Within r2SCAN meta-GGA, beta-sodium azide (under 1.5 GPa) is found to have a cell length a of 3.503 angstrom, a lattice parameter c of 15.25 angstrom, a calculated density of 1.998 g cm⁻³, a ⟨d$_{NN}$⟩ of 1.493 angstrom, a shortest Na nearest-neighbour distance of 2.439 angstrom and a largest Na–ligand distance in the first coordination shell of 2.439 angstrom. When NaN3 (hexagonal, R-3m) at ambient pressure is measured, the density is 1.846 g/cm³ (293 K). When NaN3 (β, R-3m) at ambient pressure is measured, a = 3.646, c = 15.223 Å (single crystal, X-ray diffraction). Within r2SCAN meta-GGA, Eu1 I1 P1 Sr1 (space group C2/m, monoclinic) is found to have an E$_{form}$ of -1.66 eV per atom. Within r2SCAN meta-GGA, chalcopyrite cadmium silicon arsenide (space group I$\bar{4}$2d, tetragonal) is found to have a r2SCAN-calculated ε$_{inf}$ of 11.32. Experimentally, CdSiAs2 (I-42d) has an electronic permittivity of 11.6 (in the basal plane). rock-salt HfC (space group Fm-3m) was studied in DFT (PBEsol) (remark: doubtful), where its bulk resistivity at room temperature equals 13.4 μΩ cm. In the lab, HfC (Fm-3m) shows a resistivity of 45 μΩ cm (rock salt). Within HSE06 hybrid DFT, Bi1 Cs1 Ge2 O6 (space group Pm, monoclinic) is found to have a theoretical direct gap E$_{g}$^dir of 4.78 eV. Within DFT (PBEsol), smithsonite (zinc carbonate) is found to have a lowest zone-center optical phonon frequency (negative if imaginary) of 149.9 cm⁻¹, an orientation-averaged phonon thermal conductivity at 300 K of 5.280 W/m-K, a κ$_{ph}$(300 K) perpendicular to the c axis of 5.248 W/m-K, a κ$_{L}$ along the c axis at 300 K of 5.346 W/m-K and a mean phonon thermal conductivity κ$_{ph}$ at 300 K, excluding phonon-isotope scattering of 5.359 W/m-K. In the lab, it shows a thermal conductivity of 3.47 W/(m K) (polycrystal, 308 K, Birch-type apparatus on machined disks) and a thermal conductivity of 3.31 W/(m K) (polycrystal, 99% dense, 308 K, measured on a machined disk). Be2PdS3 (space group P-4m2) was studied in HSE06 hybrid DFT, where its E$_{form}$ equals -0.98 eV per atom. Zn(NH$_{3}$)CN$_{2}$ (space group P2$_{1}$2$_{1}$2$_{1}$, orthorhombic) was studied in r²SCAN+rVV10, where its E$_{compound}$ − E$_{competing}$ phases equals 8 meV/atom. AgNOF6 (space group R3) was studied in r²SCAN+D4, where its E$_{form}$ equals -0.75 eV per atom. Cs1 Ir1 La1 O6 (space group P312, trigonal) was studied in DFT (PBE), where its largest site-resolved magnetic moment equals 0.34 Bohr magnetons, its saturation magnetic polarisation J$_{s}$ equals 0.00 T and its energy gain of the FM state over the most stable alternative spin configuration equals -3 meV per magnetic atom. Eu6 F1 N1 Pb2 (space group Fm$\bar{3}$m, cubic) was studied in r2SCAN meta-GGA, where its B$_{0}$ equals 45 GPa. Within DFT (PBE), hexagonal lithium peroxide is found to have an E$_{form}$ of -1.41 eV per atom. As measured, Li2O2 (P63/mmc) has a formation enthalpy of -151.2 kcal/mol (298 K). Within MS2, bcc tantalum is found to have a mean density of states in a window of roughly ±0.4 eV centred on E$_{F}$ of 1.274 states/eV per atom. Within phonons alone in r²SCAN, at 300 K, Au4 Ba1 Mg2 Si2 (space group P4/mmm, tetragonal) is found to have an electronic mean free path ℓ at T = 300 K calculated with r²SCAN of 9.1 nm. Within DFT (PBE), Ge1 Si3 (space group P3m1, trigonal) (biaxially strained by -3% in the (0001) plane, cell otherwise fixed) is found to have an E(ε) − E(0) of 27.52 meV/atom and an average in-plane stress (tensile positive) of -7.332 GPa. Within phonons alone in r²SCAN, at 300 K, Ni4Be2H (space group P4/mmm) is found to have an electronic mean free path ℓ at T = 300 K calculated with r²SCAN of 17.0 nm. Within r2SCAN meta-GGA, Bi2 O3 Se2 Th1 (space group P4/nmm, tetragonal) is found to have an E$_{form}$ of -2.00 eV per atom. Within HSE06 hybrid DFT, Ag1 Ga1 S4 Zn2 (space group I$\bar{4}$, tetragonal) is found to have a theoretical band-gap energy of 2.49 eV. Within DFT (PBE), C3 Nb1 Ta1 V1 (space group I4mm, tetragonal) (with the lattice vectors of TiTaNbC$_{3}$) is found to have a mean density of states in a window of roughly ±0.2 eV centred on E$_{F}$ of 0.442 states/eV per atom. Within r²SCAN+rVV10, Mg1 O2 Sn1 (space group P4mm, tetragonal) (under 2 GPa) is found to have a volume of 16.0 A^3/atom. Within r2SCAN meta-GGA, Al4 Co3 Ni1 (space group Im$\bar{3}$m, cubic) (remark: doubtful: it includes the strain energy of another functional's geometry) is found to have an E$_{form}$ of -0.60 eV per atom. F6 Pt1 Yb1 (space group R$\bar{3}$, rhombohedral) was studied in r2SCAN meta-GGA, where its E$_{form}$ equals -2.66 eV per atom. Within GFN1-xTB (tight binding), rock-salt silver bromide is found to have a volume of 25.1 A^3/atom. As measured, it has a volume of 24.07 Å³/atom (diffraction). K3 Sb1 Se3 (space group R3c, rhombohedral) was studied in r2SCAN meta-GGA, where its E$_{form}$ equals -1.12 eV per atom. Within r²SCAN+rVV10, As2 Ge3 Te3 (space group Cm, monoclinic) is found to have a net spin moment of 0.00 μB per atom. calcite LuBO3 (space group R-3c) was studied in PBE0@PBE, where its theoretical band-gap energy equals 7.96 eV. Within r2SCAN meta-GGA, TiIrSi (space group Pnma) is found to have a calculated density of 10.27 g cm⁻³, a cohesive energy per atom of 6.56 eV per atom and a D(E$_{F}$) of 0.75 per eV per atom. orthorhombic lanthanum lutetium oxide was studied in r2SCAN meta-GGA, where its volume equals 14.6 A^3/atom. Within DFT (PBEsol), the (010) surface of Al1 Ga1 In3 P5 (space group Cm, monoclinic) (slab thickness = 6.0 Å) is found to have a surface energy σ of 0.82 J m⁻². lanthanum hexaboride (space group Pm$\bar{3}$m, cubic) ((001)-plane biaxial strain: -2.4%) was studied in DFT (PBEsol), where its volume equals 9.6 A^3/atom. In the lab, unstrained LaB6 (Pm-3m) shows a volume of 10.26 Å³/atom (diffraction). zeta-vanadium pentoxide was studied in r²SCAN+rVV10, where its volume equals 12.2 A^3/atom. In experiments on V2O5 (Pmmn), the volume is 12.65 Å³/atom (diffraction). Within DFT (PBE), Cd1 S1 Se1 Te2 Zn3 (space group Pmm2, orthorhombic) is found to have a calculated density of 5.176 g cm⁻³, a ⟨d$_{NN}$⟩ of 2.520 angstrom, a cell length a of 4.264 angstrom, a unit cell dimension b of 8.461 angstrom, a lattice parameter c of 6.001 angstrom and a mean separation ⟨d⟩ between cadmium and its 4 closest neighbors of 2.698 angstrom.